Computed values

The (100) face of hafnium niobium nitride HfNb₄N₅ in No. 87 (d_slab = 14.1 Å) was studied in PBEsol, where its work function equals 3.3 eV.
Within HSE06, the (100) surface of Fe4Pt2Pd3 in C2/m (8.0 Å film) is found to have a work function of 4.2 eV.
The (10-10) surface of HfMn2 in P63/mmc (8.4 Å film) was studied in PBEsol, where its work function equals 3.8 eV.
The (210) face of YPaIr intermetallic in No. 62 was studied in r2SCAN, where its work function equals 3.4 eV.
A sheet of ZrMo₂Se₄Te₂ in No. 8 (2 layers thick) was studied in HSE06+D3(BJ) (remark: doubtful), where its work function equals 5.2 eV.
Within r2SCAN, the (10-11) surface of ScSe in P63/mmc is found to have a work function of 2.7 eV.
The (101) surface of Nb3Au2 in I4/mmm (ending in Au over Nb and Au) was studied in r2SCAN, where its work function equals 4.0 eV.
The (110) surface of 6H-SrIrO3 in C2/c (ending in Sr (out of SrIr) over O, half a plane of O and O) was studied in r2SCAN, where its work function equals 3.1 eV. Measurements on SrIrO3 (orthorhombic perovskite, Pnma) find a work function of 5.3 eV (film, XPS secondary electron cut-off).